DFT results

[DFT-PBEsol] Ba2CuGa2Zn [P-6m2, no. 187]: computed E_g = 0.00 eV
[hybrid DFT (HSE06)] K2AgH3 [Cmce]: computed E_g = 3.78 eV
[DFT-PBEsol] Pb2SSe [C2/m], -1% biaxial strain in the (001) plane: computed E_g = 0.00 eV [observed: unstrained PbS0.5Se0.5 (alloy, Fm-3m): band gap = 0.33 eV (300 K)]
[DFT (r2SCAN)] KSnFI2 [P21/m]: computed E_g = 2.95 eV
[r2SCAN+U] Br6KLiU [P-31c, no. 163]: computed E_g = 1.79 eV
[HISS] Gd3OSc [Pm-3m, no. 221], biaxial ε_∥ = +1.2%, (001) plane (remark: not the ground state): computed E_g = 0.00 eV
[DFT (r2SCAN)] Hf2Ir5Si3 [Cmc21, no. 36]: computed E_g = 0.00 eV
[hybrid DFT (HSE06)] Mg2CdWO6 [R3]: computed E_g = 4.24 eV
[r2SCAN+rVV10] AcSb [Fm-3m]: computed E_g = 0.00 eV
[DFT-PBEsol] O5PTa [P4/nmm, no. 129], 10 GPa: computed E_g = 3.73 eV
[hybrid DFT (HSE06)] Cs2PdH4 [P42/mnm], +2.4% uniaxial strain along [001]: computed E_g = 4.15 eV
[PBEsol+D3(BJ)] LiN2U [I41/amd, no. 141], (001) surface plane, film thickness 16.5 Å: computed E_g = 0.00 eV